Calculated properties

Compound; Symmetry; System; Method; Remark; Result; expt.
ordered Li2Se0.75S0.25; #221; -; PET-OMat-S (machine-learned potential); -; "mean phonon thermal conductivity κph at a temperature of 300 K 5.697 W/m·K; mean κ_lat of the monoisotopic crystal at T = 300 K 5.960 W/m·K"; -
zinc-blende beryllium sulfide; -; -; PBEsol; -; "mean phonon thermal conductivity κph at a temperature of 300 K 182.5 W/m·K; mean κ_lat of the monoisotopic crystal at T = 300 K 202.1 W/m·K"; -
GaBP2; #156; at 1.5 gigapascals; PET-MAD-S 1.6 (machine-learned potential); -; "mean phonon thermal conductivity κph at a temperature of 300 K 67.06 W/m·K; lattice contribution to the thermal conductivity normal to the c axis at 300 K 70.12 W/m·K; lattice contribution to the c-axis thermal conductivity at 300 K 60.95 W/m·K; mean κ_lat of the monoisotopic crystal at T = 300 K 72.37 W/m·K"; -
delafossite copper gallium oxide; -; -; PET-OMat-S+D3(BJ) (machine-learned potential); -; "mean phonon thermal conductivity κph at a temperature of 300 K 22.36 W/m·K; lattice contribution to the thermal conductivity normal to the c axis at 300 K 16.44 W/m·K; lattice contribution to the c-axis thermal conductivity at 300 K 34.20 W/m·K; mean κ_lat of the monoisotopic crystal at T = 300 K 22.70 W/m·K"; -
potassium lanthanum sulfide; #166; at 4.5 gigapascals; PET-OMat-S (machine-learned potential); -; "mean phonon thermal conductivity κph at a temperature of 300 K 6.151 W/m·K; lattice contribution to the thermal conductivity normal to the c axis at 300 K 7.002 W/m·K; lattice contribution to the c-axis thermal conductivity at 300 K 4.449 W/m·K; mean κ_lat of the monoisotopic crystal at T = 300 K 6.189 W/m·K"; -
stishovite (silica); #136; -3.6% strain applied along the [110] axis; PET-OMAD-S (machine-learned potential); -; "mean phonon thermal conductivity κph at a temperature of 300 K 98.53 W/m·K; lattice contribution to the thermal conductivity normal to the c axis at 300 K 86.09 W/m·K; lattice contribution to the c-axis thermal conductivity at 300 K 123.4 W/m·K; mean κ_lat of the monoisotopic crystal at T = 300 K 100.9 W/m·K"; unstrained SiO2 (P42/mnm): thermal conductivity = 80 W/(m K) (single crystal, 295 K, time-domain thermoreflectance)
GaBAs2; R3m; -; PET-OMat-S (machine-learned potential); -; "mean phonon thermal conductivity κph at a temperature of 300 K 32.24 W/m·K; lattice contribution to the thermal conductivity normal to the c axis at 300 K 32.65 W/m·K; lattice contribution to the c-axis thermal conductivity at 300 K 31.44 W/m·K; mean κ_lat of the monoisotopic crystal at T = 300 K 33.11 W/m·K"; -
SrCd2P2; #164; -; PET-OMat-S (machine-learned potential); -; "mean phonon thermal conductivity κph at a temperature of 300 K 3.190 W/m·K; lattice contribution to the thermal conductivity normal to the c axis at 300 K 3.454 W/m·K; lattice contribution to the c-axis thermal conductivity at 300 K 2.662 W/m·K; mean κ_lat of the monoisotopic crystal at T = 300 K 3.250 W/m·K"; -
GeSiC2; R3m; +3% biaxial strain in the (0001) plane; PET-OMAD-S+D3(BJ) (machine-learned potential); -; "mean phonon thermal conductivity κph at a temperature of 300 K 138.7 W/m·K; lattice contribution to the thermal conductivity normal to the c axis at 300 K 157.8 W/m·K; lattice contribution to the c-axis thermal conductivity at 300 K 100.6 W/m·K; mean κ_lat of the monoisotopic crystal at T = 300 K 179.9 W/m·K"; -
ScGaN2; P3m1; -; PET-OMat-S (machine-learned potential); -; "mean phonon thermal conductivity κph at a temperature of 300 K 45.95 W/m·K; lattice contribution to the thermal conductivity normal to the c axis at 300 K 54.48 W/m·K; lattice contribution to the c-axis thermal conductivity at 300 K 28.90 W/m·K; mean κ_lat of the monoisotopic crystal at T = 300 K 47.60 W/m·K"; -
zinc-blende ZnSe; #216; at 2 gigapascals; PET-OMat-S (machine-learned potential); -; "mean phonon thermal conductivity κph at a temperature of 300 K 18.55 W/m·K; mean κ_lat of the monoisotopic crystal at T = 300 K 19.54 W/m·K"; ZnSe (cubic, F-43m) at ambient pressure: thermal conductivity = 18 W/(m K) (single crystal)
Cu2InScO4; #166; -; PET-OMat-S+D3(BJ) (machine-learned potential); doubtful; "mean phonon thermal conductivity κph at a temperature of 300 K 15.73 W/m·K; lattice contribution to the thermal conductivity normal to the c axis at 300 K 14.57 W/m·K; lattice contribution to the c-axis thermal conductivity at 300 K 18.04 W/m·K; mean κ_lat of the monoisotopic crystal at T = 300 K 16.17 W/m·K"; -
half-Heusler titanium cobalt antimonide; #216; -; PET-OMAD-S (machine-learned potential); -; "mean phonon thermal conductivity κph at a temperature of 300 K 18.43 W/m·K; mean κ_lat of the monoisotopic crystal at T = 300 K 18.77 W/m·K"; thermal conductivity = 24 W/(m K) (polycrystal, 300 K, measured total)
B2PSb; #115; at 8 gigapascals; PET-OMat-S (machine-learned potential); -; "mean phonon thermal conductivity κph at a temperature of 300 K 253.5 W/m·K; lattice contribution to the thermal conductivity normal to the c axis at 300 K 282.2 W/m·K; lattice contribution to the c-axis thermal conductivity at 300 K 196.1 W/m·K; mean κ_lat of the monoisotopic crystal at T = 300 K 331.5 W/m·K"; -
cristobalite-like boron phosphate; -; biaxial ε∥ = +3%, (100) plane; PET-OMAD-S+D3(BJ) (machine-learned potential); -; "mean phonon thermal conductivity κph at a temperature of 300 K 40.51 W/m·K; lattice contribution to the thermal conductivity normal to the c axis at 300 K 41.23 W/m·K; lattice contribution to the c-axis thermal conductivity at 300 K 39.09 W/m·K; mean κ_lat of the monoisotopic crystal at T = 300 K 40.69 W/m·K"; -
zinc-blende boron arsenide; -; -; PET-OMat-S (machine-learned potential); -; "mean phonon thermal conductivity κph at a temperature of 300 K 1020 W/m·K; mean κ_lat of the monoisotopic crystal at T = 300 K 1149 W/m·K"; thermal conductivity = 1500 W/(m K) (295 K, nanosecond TDTR)
Al2AsP; P-4m2; 4 + 4 superlattice; PBEsol; -; "mean phonon thermal conductivity κph at a temperature of 300 K 35.18 W/m·K; lattice contribution to the thermal conductivity normal to the c axis at 300 K 41.09 W/m·K; lattice contribution to the c-axis thermal conductivity at 300 K 23.36 W/m·K; mean κ_lat of the monoisotopic crystal at T = 300 K 35.18 W/m·K"; -
dolomite CaMgC2O6; -; biaxial ε∥ = -1%, (0001) plane; PET-OMat-S (machine-learned potential); -; "mean phonon thermal conductivity κph at a temperature of 300 K 6.548 W/m·K; lattice contribution to the thermal conductivity normal to the c axis at 300 K 6.939 W/m·K; lattice contribution to the c-axis thermal conductivity at 300 K 5.766 W/m·K; mean κ_lat of the monoisotopic crystal at T = 300 K 6.590 W/m·K"; unstrained CaMgC2O6 (dolomite, R-3): thermal conductivity = 5.5 W/(m K), thermal conductivity = 4.7 W/(m K) (single crystal, in the basal plane, 298 K), thermal conductivity = 4.3 W/(m K) (single crystal, along c, 298 K)
GaAl2P3; I-4m2; -0.8% uniaxial strain along [001]; PET-OMat-S (machine-learned potential); -; "mean phonon thermal conductivity κph at a temperature of 300 K 40.99 W/m·K; lattice contribution to the thermal conductivity normal to the c axis at 300 K 46.49 W/m·K; mean κ_lat of the monoisotopic crystal at T = 300 K 41.87 W/m·K"; -
WZ indium phosphide; -; -; PET-MAD-S 1.6+D3(BJ) (machine-learned potential); -; "mean phonon thermal conductivity κph at a temperature of 300 K 65.93 W/m·K; lattice contribution to the thermal conductivity normal to the c axis at 300 K 66.44 W/m·K; lattice contribution to the c-axis thermal conductivity at 300 K 64.92 W/m·K; mean κ_lat of the monoisotopic crystal at T = 300 K 66.43 W/m·K"; "InP (phase not stated): thermal conductivity = 0.68 W/(cm K) (substrate, typical value); InP (zincblende, F-43m): thermal conductivity = 0.67 W/(cm K) (300 K, n-type, 7e15 to 2e17 cm-3, macrocrystalline)"
zinc telluride; #216; -; PET-OMat-S (machine-learned potential); -; "mean phonon thermal conductivity κph at a temperature of 300 K 13.75 W/m·K; mean κ_lat of the monoisotopic crystal at T = 300 K 14.16 W/m·K"; thermal conductivity = 0.18 W/(cm K) (cubic, 300 K)
Nowotny–Juza lithium zinc arsenide; -; biaxial ε∥ = -1%, (001) plane; PET-OMat-S+D3(BJ) (machine-learned potential); -; "mean phonon thermal conductivity κph at a temperature of 300 K 9.176 W/m·K; lattice contribution to the thermal conductivity normal to the c axis at 300 K 9.111 W/m·K; lattice contribution to the c-axis thermal conductivity at 300 K 9.305 W/m·K; mean κ_lat of the monoisotopic crystal at T = 300 K 9.414 W/m·K"; -
zinc-blende ZnS; #216; -; PET-MAD-S 1.6 (machine-learned potential); -; "mean phonon thermal conductivity κph at a temperature of 300 K 46.46 W/m·K; mean κ_lat of the monoisotopic crystal at T = 300 K 53.91 W/m·K"; thermal conductivity = 27 W/(m K) (m-ZnS grade)
lanthanum oxyselenide; #164; +1.5% strain applied along the [0001] axis; PET-MAD-S 1.6 (machine-learned potential); -; "mean phonon thermal conductivity κph at a temperature of 300 K 8.281 W/m·K; lattice contribution to the thermal conductivity normal to the c axis at 300 K 8.850 W/m·K; lattice contribution to the c-axis thermal conductivity at 300 K 7.144 W/m·K; mean κ_lat of the monoisotopic crystal at T = 300 K 8.459 W/m·K"; -
fluorite-type barium chloride; -; at 4 gigapascals; PET-MAD-S 1.6 (machine-learned potential); -; "mean phonon thermal conductivity κph at a temperature of 300 K 6.931 W/m·K; mean κ_lat of the monoisotopic crystal at T = 300 K 7.056 W/m·K"; -
zinc-blende BeSe; F-43m; +1.5% uniaxial strain along [111]; PET-OMAD-S+D3(BJ) (machine-learned potential); -; "mean phonon thermal conductivity κph at a temperature of 300 K 115.6 W/m·K; lattice contribution to the thermal conductivity normal to the c axis at 300 K 115.2 W/m·K; lattice contribution to the c-axis thermal conductivity at 300 K 116.4 W/m·K; mean κ_lat of the monoisotopic crystal at T = 300 K 253.2 W/m·K"; -
CaCd2P2; #164; -; PET-OMat-S (machine-learned potential); -; "mean phonon thermal conductivity κph at a temperature of 300 K 2.575 W/m·K; lattice contribution to the thermal conductivity normal to the c axis at 300 K 2.767 W/m·K; lattice contribution to the c-axis thermal conductivity at 300 K 2.193 W/m·K; mean κ_lat of the monoisotopic crystal at T = 300 K 2.607 W/m·K"; -
HgZn2S3; #156; -; PET-OMAD-S (machine-learned potential); doubtful; "mean phonon thermal conductivity κph at a temperature of 300 K 2.898 W/m·K; lattice contribution to the thermal conductivity normal to the c axis at 300 K 3.530 W/m·K; lattice contribution to the c-axis thermal conductivity at 300 K 1.634 W/m·K; mean κ_lat of the monoisotopic crystal at T = 300 K 2.988 W/m·K"; -
Rb2PtC2; #164; -; PET-OMAD-S (machine-learned potential); -; "mean phonon thermal conductivity κph at a temperature of 300 K 5.721 W/m·K; lattice contribution to the thermal conductivity normal to the c axis at 300 K 1.328 W/m·K; lattice contribution to the c-axis thermal conductivity at 300 K 14.51 W/m·K; mean κ_lat of the monoisotopic crystal at T = 300 K 5.777 W/m·K"; -
rutile tin dioxide; #136; -; PET-MAD-S 1.6 (machine-learned potential); -; "mean phonon thermal conductivity κph at a temperature of 300 K 42.86 W/m·K; lattice contribution to the thermal conductivity normal to the c axis at 300 K 36.07 W/m·K; lattice contribution to the c-axis thermal conductivity at 300 K 56.44 W/m·K; mean κ_lat of the monoisotopic crystal at T = 300 K 45.45 W/m·K"; thermal conductivity = 30.3 W/(m K) (ceramic, 311 K, 98% SnO2, bulk density 6.62 g/cm3), thermal conductivity = 55 W/(m K) (rutile, in the basal plane), thermal conductivity = 98 W/(m K) (along c, 300 K)
CaF2; Fm-3m; -1% biaxial strain in the (111) plane; PET-OMat-S (machine-learned potential); -; "mean phonon thermal conductivity κph at a temperature of 300 K 7.369 W/m·K; lattice contribution to the thermal conductivity normal to the c axis at 300 K 7.528 W/m·K; lattice contribution to the c-axis thermal conductivity at 300 K 7.051 W/m·K; mean κ_lat of the monoisotopic crystal at T = 300 K 7.397 W/m·K"; "unstrained CaF2 (Fm-3m): thermal conductivity = 10 W/(m K) (295 K); unstrained CaF2 (fluorite, Fm-3m): thermal conductivity = 9.7 W/(m K) (300 K)"